DFT results

| Crystal | Space group | Functional | Estimated Stokes shift of Ce³⁺ [eV] | Estimated width of each of Ce³⁺'s two emission bands at 300 K [meV] |
|---|---|---|---|---|
| gamma-Ca2SiO4 | Pnma | an estimate of Ce³⁺'s light (r2SCAN+U ΔSCF and a learned potential's force constants) | 0.45 | 280 |
| Br6Cs2NaY | P21/c, no. 14 | an estimate of Ce³⁺'s light (r2SCAN+U ΔSCF and a learned potential's force constants) | 0.10 | 120 |
| RbSrBO3 | P213 | an estimate of Ce³⁺'s light (r2SCAN+U ΔSCF and a learned potential's force constants) | 0.29 | 235 |
| BaSrLaAlS5 | Ima2 | an estimate of Ce³⁺'s light (PBEsol ΔSCF and a learned potential's force constants) | 0.20 | 175 |
| LiYMgB2N4 | P2/m | an estimate of Ce³⁺'s light (PBEsol ΔSCF and a learned potential's force constants) | 0.24 | 223 |
| InO6Y3 | R-3, no. 148 | an estimate of Ce³⁺'s light (PBEsol ΔSCF and a learned potential's force constants) | 0.20 | 199 |
| AlBaO5SrY | Ima2, no. 46 | an estimate of Ce³⁺'s light (PBEsol ΔSCF and a learned potential's force constants) | 0.25 | 206 |